Computed values

When Al2S8Zn5 (C2) is calculated with DD-RSH-CAM with spin-orbit coupling, the offset of the lowest direct gap above the band gap calculated with DD-RSH-CAM is 0.07 eV.
When Cu2Ge4Ir2La3 (Immm) is calculated with DFT-r2SCAN, the avg. Bader charge (La) is 1.53 e, the avg. Bader charge (Ir) is -0.91 e, the avg. Bader charge (Cu) is -0.49 e and the avg. Bader charge (Ge) is -0.45 e.
When BiF4K (I41/amd) is calculated with DFT-r2SCAN, the lowest zone-centre optic mode frequency (negative when imaginary) is -79.85 cm-1, the orientationally averaged electronic relative permittivity εr,∞ is 2.667, the directionally averaged long-wavelength refractive index is 1.633 and the refractive index difference ne − no is 0.054.
We ran DFT-r2SCAN on CsLiO4Se (P31c) and found that its effective mass of electrons in the (001) plane is 0.67 mₑ and its me*[001] is 0.64 mₑ.
We ran DFT-r2SCAN on Ge2LaPd2Sc (P-3m1) (remark: metallic, and in good metals electrons carry most of the heat) and found that its bulk-to-shear modulus ratio is 2.08, its speed of sound (longitudinal) is 4.84 km s⁻¹, its shear wave velocity is 2.62 km s⁻¹, its Debye sound velocity vD is 2.93 km s⁻¹, its TD is 321 K and its minimum lattice thermal conductivity is 0.76 W/m·K.
We ran DFT-HSE06 on ScBiO3 (Cc) (+1.5% uniaxial strain along [001]) and found that its computed bandgap energy is 3.84 eV.
When Cr2HfPt9 (P4/mmm) is calculated with DFT-r2SCAN, the η of the EFG at Hf is 0.00, the principal EFG component Vzz at the Cr site is -0.23 ×10²¹ V/m² and the η of the EFG at Cr is 0.00.
When Ti4Ni2Ga5 (P2/m) is calculated with DFT-r2SCAN, the ωp is 2.57 eV, the rms Fermi velocity ⟨v_F²⟩^(1/2) is 2.96 ×10⁵ m/s, the resistivity–mean free path product (ρλ) is 24.0 ×10⁻¹⁶ Ω m², the lowest free-carrier plasma energy is 1.73 eV, the highest plasma frequency ωp in any direction is 3.59 eV and the product of resistivity and electron mean free path along the most favourable axis is 13.0 ×10⁻¹⁶ Ω m².
We ran BEEF-vdW on InRbS2 (C2/c) and found that its atomic volume is 31.7 A^3/atom. In the lab, InRbS2 (C2/c) shows a volume of 29.33 Å³/atom (diffraction).
When AgHg2InSe4 (Cm) is calculated with r²SCAN+rVV10, the electronic density of states N(EF) with SO coupling is 0.006 per eV per atom.
We ran DFT-r2SCAN on CuAs2O4 (P42/mbc) and found that its thermal expansion coefficient along the a axis at room temperature is 29.0 ×10⁻⁶ K⁻¹, its linear thermal expansion coefficient αb at room temperature is 29.0 ×10⁻⁶ K⁻¹ and its linear thermal expansion coefficient along the c axis at room temperature is -2.5 ×10⁻⁶ K⁻¹.
When In2O5Zn2 (R3m) is calculated with DFT-r2SCAN, the ΔE_hull is 94 meV/atom, the cohesive energy is 4.10 eV atom⁻¹ and the volumetric mass density is 6.30 g/cc.